Simulation summary

With HSE06 hybrid DFT, we obtain for the (0 0 1) surface plane of rubidium silver sulfide RbAgS3 in C2/c (3.5 Å slab) a VBM depth below vacuum of 5.3 eV.
When C2CuN2S2 (triclinic chain structure, P-1) is measured, the ordered moment is 0.3 μB (for Cu, 1.4 K, powder neutron diffraction). Calculations on C2CuN2S2 in P21/c with HSE06+D3(BJ) yield a largest local magnetic moment (spin contribution) of 0.611 Bohr magnetons.
Calculations on Sr2AuSn6 intermetallic in Amm2 with r2SCAN meta-GGA yield a total DOS at the Fermi energy calculated with SOC of 0.36 per eV per atom.
Calculations on the potassium silver sulfide K2Ag4S3 in C2/m with HSE06 hybrid DFT yield a calculated minimum direct band gap of 0.87 eV and a calculated electronic band gap Eg with SOC included of 0.86 eV.
With HSE06 hybrid DFT, we obtain for a (0 0 1)-oriented perovskite-type cadmium metagermanate surface (10.5 Å slab) a calculated direct band gap of 2.760 eV.
With r2SCAN meta-GGA, we obtain for Ca2P2Se6 in P2_1/c a theoretical density of 4.04 g/cm3, a ΔE vs. competing phases of -83 meV atom⁻¹ and a cohesive energy per atom of 3.67 eV atom⁻¹.
With HSE06 hybrid DFT, we obtain for RbPrS2 in R-3m (remark: 4f levels left out) a calculated band gap Eg of 3.1 eV.
Calculations on PtZrSe3Te in Pm (uniaxial strain ε = -1.5% along [001]) with HSE06 hybrid DFT (remark: doubtful) yield a calculated direct band gap of 0.411 eV.
Calculations on LaAgOTe in P4/nmm (at a temperature of 300 K) with r2SCAN meta-GGA yield a median mean free path of heat-carrying phonons of 3.2 nm, a median speed of heat-carrying phonons of 2.0 km/s and a median lifetime of heat-carrying phonons of 1.8 ps.
With r²SCAN+rVV10, we obtain for monoclinic ZrTe3(001) deposited on C15 PrMg2(100) an interfacial work of separation of 1.64 J m-2, a shortest distance across the interface of 3.08 Å and a contact potential difference of 1.81 eV.
Calculations on GeO in P212121 with HSE06 hybrid DFT yield a magnetic moment of 0.0 μ_B/atom.
With r2SCAN meta-GGA, we obtain for ZrCo4Cu intermetallic in F-43m a magnetic moment of 0.9 μ_B/atom.
Calculations on CrRu6Ir2 intermetallic in C2/m with r2SCAN meta-GGA yield an electronic density of states at the Fermi level N(EF) of 0.87 per eV per atom.
Calculations on PbMn5Br12 in C2/m with r²SCAN+U+rVV10 yield a size of the spin moment per manganese atom with spin-orbit interaction included of 4.57 Bohr magnetons and a total spin magnetic moment with spin-orbit coupling of 5.00 μB per formula unit.
Calculations on Sr2PtZn4Ga3 intermetallic in P-4m2 with r2SCAN meta-GGA yield an unscreened Drude plasma energy of 5.02 eV, a lowest of the three principal unscreened plasma energies of 3.43 eV, an energy of the lowest-lying plasmon of 12.10 eV, a −Re(ε)/Im(ε) at a wavelength of 633 nm of 0.31, an opaque-surface solar absorptance α_sol of 33 % and a T_lum (film thickness 10 nm) of 24 %.
With r2SCAN meta-GGA, we obtain for MgNbTeO6 in P-31c an intraband plasma frequency of 0.41 eV, a root mean square (RMS) electron velocity on the Fermi surface of 1.15 ×10⁵ m/s, a resistivity–mean free path product (ρλ) of 402 ×10⁻¹⁶ Ω m², a smallest intraband plasma frequency of 0.15 eV, a max. plasma freq. of 0.49 eV and a ρ0λ along the best axis of 284 ×10⁻¹⁶ Ω m².
With r²SCAN shifted to the HSE06 gap, we obtain for ordered Ba0.5Sr0.5MoO4 in I-4m2 a n(0) of 1.85, an electronic part of the relative permittivity (εel) of 3.44, a n(589 nm) of 1.89, a zero-frequency electronic birefringence Δn(0) of 0.098, a birefringence Δn at 589 nm of 0.105 and an Abbe coefficient of 33.
Calculations on Tl2PuBr6 in P21/c with r²SCAN+U yield an average net Bader charge per Tl atom of 0.73 e, an average net Bader charge per Pu atom of 2.09 e and an average net Bader charge per Br atom of -0.59 e.
Calculations on brushite CaHPO4·2H2O with r²SCAN+rVV10 and r²SCAN yield a most intense Raman peak of 3359 cm⁻¹, an area percentage of the strongest Raman peak of 19, a Raman efficiency dS/dΩ of the most intense line of 45 ×10⁻⁹ per cm per sr, a Raman efficiency summed over all modes of 230 ×10⁻⁹ per cm per sr and an average ion-clamped dielectric constant of 2.47.
With HSE06 hybrid DFT, we obtain for an arsenic substitutional on zinc (As_Zn) in zinc metagermanate (ZnGeO3) in Pnma (substitution level 1/8) a substitutional energy of 4.4 eV.
Calculations on Sr2Ta2O7 in Cmcm with HSE06 with spin-orbit coupling where it matters, at 300 K yield a HSE06 electron DOS mass of 1.08 m_e.
With r²SCAN+rVV10, we obtain for yttrium(III) telluride (Y2Te3) in Fddd an elastic constant C44 of 19.0 GPa, an elastic constant C55 of 28.6 GPa and an elastic constant C66 of 19.8 GPa.
Calculations on a-Ge2As3Sb2Te3 with r²SCAN+rVV10 (remark: a learned potential made the glass) yield a harmonic phonon specific heat at 500 K of 0.247 J/g·K and a harmonic phonon specific heat at 600 K of 0.248 J/g·K.
With r²SCAN+rVV10, we obtain for amorphous Si65La35 oxynitride with 55% N (remark: a learned potential made the glass; this method failed its lab check; its conductivities tend to be low) an Allen–Feldman thermal conductivity κAF at 300 K of 0.715 W m⁻¹ K⁻¹ and a thermal diffusivity α at 300 K of 0.363 mm²/s.
With r2SCAN meta-GGA, we obtain for Tb4ZrAl15 in R-3m a real part of the dielectric constant at a wavelength of 633 nm of 2.4 and an imaginary part of the dielectric constant at a wavelength of 633 nm of 26.
With r2SCAN meta-GGA, we obtain for ordered Ti2Se2.5S0.5 in C2/m an average net Bader charge per Ti atom of 1.61 e, an average net Bader charge per Se atom of -0.96 e and an average net Bader charge per S atom of -1.66 e.
Calculations on the cesium silver fluoride CsAgF5 in C2/m with r2SCAN meta-GGA yield a minimum optical phonon frequency ω_min at the Γ point (imaginary modes negative) of 52.90 cm⁻¹.
Calculations on C4H6ClN3Zn in P2_1/c with r²SCAN+rVV10 yield a ratio of bulk modulus to shear modulus of 2.65, a longitudinal acoustic velocity of 4.06 km/s, a shear sound velocity of 2.04 km/s, an average sound speed v_avg of 2.28 km/s, a characteristic Debye temperature Θ of 307 K and a minimum lattice contribution to the thermal conductivity of 0.92 W m⁻¹ K⁻¹.
Experiment gives Ta2O5 (phase not stated) a band gap of 4.0 eV. With GW (G0W0@r²SCAN), we obtain for tantalum pentoxide (Ta2O5) in C2 a calculated band gap Eg of 4.0 eV.
Calculations on the magnesium zirconium nitride Mg4ZrN4 in P-1 with GW (G0W0@r²SCAN) yield a calculated band gap Eg of 2.6 eV.
With r2SCAN meta-GGA, we obtain for the O(1s) photoemission peak of orthorhombic tin tungstate (reference: IrO2, in space group 136) an electron binding energy with the valence band edge Ev taken as zero of 529.35 eV, a BE shift of -0.65 eV, an initial-state shift of -1.64 eV and a final-state screening contribution to the chemical shift of 0.98 eV.
Calculations on orthorhombic TlF(100) deposited on orthorhombic Rh2O3(100) with r²SCAN+rVV10 yield an interfacial work of separation of 1.21 J m-2, a shortest distance across the interface of 2.07 Å and a dipole potential step across the interface of -1.40 eV.